Mg$_{5}$Te$_{4}$S (P3m1)
functional: r2SCAN+rVV10 and r2SCAN
remark: signs depend on the cell's orientation
piezoelectric strain tensor component d$_{15}$: 10.5 pC/N
piezoelectric strain tensor component d$_{22}$: -2.9 pC/N
piezoelectric strain tensor component d$_{31}$: 4.7 pC/N
piezoelectric strain tensor component d$_{33}$: -10.3 pC/N

intermetallic Sr$_{3}$Rh$_{2}$ (Cmmm)
functional: r2SCAN meta-GGA
reflectance (λ = 450 nm): 46 %
reflectance (λ = 550 nm): 47 %
reflectance (λ = 633 nm): 47 %
reflectance (λ = 650 nm): 47 %

sodium barium cobalt hydride (NaBaCoH$_{6}$) (F$\bar{4}$3m)
functional: PET-OMat-S (machine-learned potential)
polycrystalline longitudinal sound velocity: 3.917 km/s
shear sound speed (polycrystalline): 2.003 km/s
Debye temperature from elastic wave velocities: 288.8 K

cesium mercury aluminum selenide (CsHgAlSe$_{3}$) (C2/c), (010) surface plane
functional: r2SCAN meta-GGA
remark: perhaps lowered by a distortion
surface energy γ: 0.13 J m-2

K2CdZn2Te4 (C2/m)
functional: HSE06 hybrid DFT
calculated minimum vertical gap between the valence and conduction bands: 1.64 eV
bandgap calculated with spin–orbit coupling (SOC): 1.64 eV
calculated lowest direct bandgap including spin-orbit interaction: 1.64 eV

intermetallic MgHfNi$_{4}$ (F$\bar{4}$3m)
functional: r2SCAN meta-GGA
volume per atom: 13.0 Å3/atom

FeH$_{2}$Cl$_{2}$ (Cccm)
functional: r2SCAN+U+rVV10
Néel temperature T$_{N}$: 43 K
mean-field transition temperature T$_{MF}$: 98 K
paramagnetic Curie–Weiss temperature: -103 K
magnon bandwidth: 13 meV
maximum spin-wave velocity: 5.4 km/s
slowest spin-wave velocity v$_{sw}$: 0.70 km/s

orthorhombic SrPbO3 (Pnma)
functional: r2SCAN meta-GGA
E$_{form}$: -1.93 eV/atom
lab value: formation enthalpy -949.4 kJ/mol (powder, 298.15 K, isoperibol solution calorimetry in 6M HCl)

bismuth gold hafnium telluride (BiAuHfTe$_{4}$) (P$\bar{3}$m1)
functional: r2SCAN+rVV10
magnetization M: 0.00 μ_B/atom

Mn5Co2 (C2/c), (100) surface, 10.7 Å film
functional: DFT (PBEsol)
remark: doubtful
average nearest-neighbour interatomic distance: 2.371 Å
slab thickness d between the centres of the outermost atoms: 10.12 Å
shortest nearest-neighbor distance: 2.328 Å

SrNiAu2 (R3m)
functional: MVS
remark: doubtful: the average over energy may be far from the value at the Fermi level itself, and can even change the other way
N(E) within ~0.4 eV of E$_{F}$: 0.582 states/eV per atom

palladium vanadium oxide (Pd$_{2}$VO$_{6}$) (P4$_{2}$/mnm)
functional: HSE06 hybrid DFT
calculated E$_{g}$: 1.25 eV

Ni2RhPt (P4/mmm)
functional: r2SCAN meta-GGA
Ni-site V$_{zz}$: -1.42 ×10²¹ V/m²
EFG asymmetry parameter η at the Ni site: 0.00
abs(C$_{Q}$) for Ni: 5.56 MHz
highest nuclear quadrupole resonance frequency of nickel: 2.78 MHz
EFG asymmetry parameter η at the Rh site: 0.00

intermetallic MoGa$_{3}$ (P4$_{2}$/mnm), neutral antisite Ga on the Mo sublattice (Ga$_{\mathrm{Mo}}$), gallium-rich, 32 atoms/cell
functional: r2SCAN meta-GGA
formation energy: 1.13 eV

FePS (P21/c), F on S's site
functional: r2SCAN with HSE06 band edges
(1+/0) defect level above the top of the valence band: 0.55 eV
(1+/0) defect level below the bottom of the conduction band: 0.65 eV

Ti2MoFe (P4/mmm), (110) surface, 8.5 Å film
functional: DFT-LDA
N(E) within ~0.2 eV of E$_{F}$: 1.296 states/eV per atom

intermetallic NbNiAl$_{2}$ (P4/mmm)
functional: PET-OMat-S (machine-learned potential)
remark: without LO-TO splitting
highest optical phonon frequency at Γ: 344 1/cm

B2 YIr
functional: DFT-LDA
site-resolved spin magnetic moment of Ir: 0.00 μB

KAgSe (P4/nmm), (100) surface, ending in half a plane of KAgSe over KAgSe, from the bulk band edges
functional: HSE06 hybrid DFT
surface electron affinity: 2.98 eV

zirconium titanium nitride (Zr$_{5}$TiN$_{2}$) (Pmmm)
functional: r2SCAN meta-GGA
E$_{form}$: -1.04 eV/atom

barium magnesium molybdenum oxide (Ba$_{3}$MgMo$_{2}$O$_{9}$) (C2)
functional: r2SCAN+U
remark: Some of its fitted couplings may be false, so none of these values can be relied on
mean Mo spin magnetic moment including the spin polarization it induces: 1 μB

Lu4HfTi3O14 (Cc)
functional: r2SCAN+U
G: 85 GPa

cobalt tantalum selenide (CoTa$_{2}$Se$_{6}$) (P$\bar{1}$)
functional: r2SCAN+rVV10
net magnetic moment of the monolayer: 0.90 μB per formula unit
out-of-plane distance between a layer's outermost nuclei: 3.77 Å
interlayer distance in the bulk crystal: 6.28 Å
closest atomic contact between neighboring layers: 3.50 Å

AgZn4Ga5 (C2/m)
functional: r2SCAN meta-GGA
Ag-site V$_{zz}$: -0.90 ×10²¹ V/m²
EFG asymmetry parameter η at the Ag site: 0.06

Li4Y3USe8 (R-3m)
functional: r2SCAN meta-GGA
Y-site V$_{zz}$: 0.71 ×10²¹ V/m²
EFG asymmetry parameter η at the Y site: 0.45

Ag$_{2}$MgGeSe$_{4}$ (I$\bar{4}$)
functional: r2SCAN and r2SCAN+rVV10
static dielectric constant κ: 9.7

Ta2TiSiC4 (P3m1), -2% biaxial strain in the (10-10) plane
functional: N12
volume per atom: 12.2 Å3/atom

vanadium rhodium germanide (V$_{12}$RhGe$_{3}$) (Pmmm)
functional: r2SCAN meta-GGA
number of electrons in occupied 3d states per V atom: 4.0
barycentre of the filled part of the V 3d band referenced to the Fermi energy: -1.63 eV
number of electrons in occupied 4d states per Rh atom: 8.1
barycentre of the filled part of the Rh 4d band referenced to the Fermi energy: -3.80 eV
number of electrons in occupied 4s states per Ge atom: 1.3
barycentre of the filled part of the Ge 4s band referenced to the Fermi energy: -9.74 eV

magnesium gallium tin arsenide (MgGa$_{2}$SnAs$_{4}$) (I$\bar{4}$2m), antisite Sn on the Ga sublattice (Sn$_{\mathrm{Ga}}$)
functional: DD-RSH-CAM
(1+/0) defect level above the top of the valence band: 1.32 eV
(1+/0) defect level below the bottom of the conduction band: 0.00 eV

intermetallic ScZr$_{5}$Al$_{3}$ (P6$_{3}$/mcm)
functional: r2SCAN meta-GGA
number of electrons in occupied 3d states per Sc atom: 1.8
barycentre of the filled part of the Sc 3d band referenced to the Fermi energy: -1.26 eV
number of electrons in occupied 4d states per Zr atom: 3.1
barycentre of the filled part of the Zr 4d band referenced to the Fermi energy: -1.39 eV
number of electrons in occupied 3p states per Al atom: 2.4
barycentre of the filled part of the Al 3p band referenced to the Fermi energy: -1.96 eV

magnesium nickel silicide (Mg$_{2}$NiSi) (P6$_{3}$/mmc)
functional: r2SCAN meta-GGA
average volume of magnesium atoms by Bader partitioning: 6.4 Å^3
average volume of nickel atoms by Bader partitioning: 25.6 Å^3
average volume of silicon atoms by Bader partitioning: 24.0 Å^3

intermetallic BaIn$_{2}$Bi$_{2}$ (P6$_{3}$/mmc)
functional: r2SCAN+rVV10
interband ε$_{2}$ at 3 eV: 17
interband ε$_{2}$ at 5 eV: 6.5